Computed values

At the r²SCAN level, tetragonal Mo5Si3 [I4/mcm] (remark: metallic, and in good metals electrons carry most of the heat) shows an electronic contribution to the thermal conductivity at 300 K (Wiedemann–Franz law) of 17 W/(m K), a B/G ratio of 1.96, a longitudinal sound velocity of 7.24 km/s, a S-wave velocity VS of 3.99 km/s, a mean sound velocity vm of 4.45 km/s, a Debye temperature θD of 547 K and a κ_min of 1.4 W/(m K). Experiment gives Mo5Si3 (I4/mcm) a Debye temperature of 619 K (tetragonal W5Si3 type, calorimetric, heat capacity).